{"formula": "monoclinic Be2K2O9Si3", "sg": "P21/c", "xc": "r2SCAN", "B_0 [GPa]": 79}
{"formula": "hexagonal RhSi3Y2", "sg": "P63/mmc", "xc": "r2SCAN", "B_0 [GPa]": 112}
{"formula": "orthorhombic CoNi3", "sg": "Pmm2", "xc": "r2SCAN", "B_0 [GPa]": 223}
{"formula": "CrTaO4", "sg": "I41md", "xc": "r2SCAN", "B_0 [GPa]": 234, "experiment": "CrTaO4 (alloy, P42/mnm): bulk modulus 181 GPa"}
{"formula": "Hf3Ta2Ge3", "sg": "P63/mcm", "xc": "r2SCAN", "B_0 [GPa]": 163}
{"formula": "Mg3Pt12Zn", "sg": "P4/mmm", "xc": "r2SCAN", "B_0 [GPa]": 212}
{"formula": "triclinic K5Na3Nb3O24Ta5", "sg": "P1", "xc": "r2SCAN", "B_0 [GPa]": 165}
{"formula": "rock-salt lanthanum monoselenide", "sg": "Fm-3m", "xc": "PBEsol", "B_0 [GPa]": 78, "experiment": "bulk modulus 74 GPa (powder, synchrotron X-ray diffraction in a diamond anvil cell)"}
{"formula": "orthorhombic strontium tetrahydroborate", "sg": "Pbcn", "xc": "r2SCAN", "B_0 [GPa]": 24}
{"formula": "orthorhombic MoSi6Ta2", "sg": "C222", "xc": "r2SCAN", "B_0 [GPa]": 202}
{"formula": "W2Mo3C5", "sg": "P-6m2", "xc": "PBEsol", "B_0 [GPa]": 387}
{"formula": "tetragonal MoNb2Ru", "sg": "P4/mmm", "xc": "r2SCAN", "B_0 [GPa]": 239}
{"formula": "monoclinic InSbSe", "sg": "Cm", "xc": "r2SCAN+rVV10", "B_0 [GPa]": 22}
{"formula": "cubic Gd3O12Sb5", "sg": "I-43m", "xc": "r2SCAN", "B_0 [GPa]": 68}
{"formula": "rhombohedral BMg", "sg": "R-3m", "xc": "r2SCAN", "B_0 [GPa]": 95}
{"formula": "hexagonal AuSc3Si2Zn3", "sg": "P-62m", "xc": "PET-MAD-S 1.6 (machine-learned potential)", "B_0 [GPa]": 99}